Formula, Symmetry, System, Functional, Remark, Result, measured
Ti4Nb3Rh, Pmmm, -, r²SCAN, -, Vzz(Rh) 7.89 ×10²¹ V/m²; asymmetry parameter of the electric field gradient at Rh 0.65, -
Sc3RhC4, C2/m, -, r²SCAN, -, net magnetization 0.0 μB per atom, -
CdHgZn2S4, P-42m, -, r²SCAN, -, min. optical phonon freq. at Γ (imag. as negative) 41.38 cm-1, -
CsLuFeSe3, P2_1/m, -, r2SCAN+rVV10, -, mean atoms-in-molecules (AIM) charge on Cs 0.80 e; mean atoms-in-molecules (AIM) charge on Lu 1.91 e; mean atoms-in-molecules (AIM) charge on Fe 0.83 e; mean atoms-in-molecules (AIM) charge on Se -1.18 e, -
potassium bismuth sulfide (KBiS2), R-3m, p-type transport, r2SCAN + spin-orbit coupling, "The undoped crystal's own electrons and holes change the coefficient by 10 μV/K or more up to 10¹⁸ per cm³ at 900 K, and the second set's often at heavier doping and lower temperature too. Those values hang on the gap, and on giving electrons and holes the same relaxation time. r2SCAN usually makes a gap too narrow. HSE06 gives these bands a gap of 1.54 eV", maximum S²σ/τ at 300 K 65 ×10¹⁰ W/(m K² s); maximum S²σ/τ at 600 K 83 ×10¹⁰ W/(m K² s); maximum S²σ/τ at 900 K 85 ×10¹⁰ W/(m K² s), -
Mg2ZnO3, P-3m1, -, r²SCAN, -, nearest-neighbour Mg–O distance 2.10 Å; nearest-neighbour Zn–O distance 2.13 Å, -
Na3MnSn3Se8, R-3m, -, r2SCAN+rVV10, -, Fermi-level DOS projected onto Mn 3d orbitals (per eV per Mn atom) 0.52; Fermi-level DOS projected onto Sn 5s orbitals (per eV per Sn atom) 0.26; Fermi-level DOS projected onto Sn 5p orbitals (per eV per Sn atom) 0.028; Fermi-level DOS projected onto Se 4p orbitals (per eV per Se atom) 0.30, -
Ti4CBi2N, P-3m1, -, r²SCAN, -, Vzz(N) -0.48 ×10²¹ V/m²; asymmetry parameter of the electric field gradient at N 0.00; absolute value of the nuclear quadrupole coupling constant of nitrogen 0.238 MHz; N NQR frequency ν_NQR (highest line) 0.179 MHz, -
CaCuGe2O6, C2/c, -, HSE, -, calculated bandgap 3.6 eV, -
ScPdGa, Pnma, (201) surface, r²SCAN, -, surface energy per unit area 1.4 J m⁻², -
Bi2Te2S, C2/m, -, HSE06+D3(BJ), -, calculated bandgap 0.5 eV, "Bi2Te2S (R-3m): band gap = 0.22 eV (polycrystal, from the Seebeck coefficient against temperature)"
DyFe2Ge2, I4/mmm, -, r²SCAN, -, average volume per atom 17 Å^3/atom, volume = 16.36 Å³/atom (diffraction)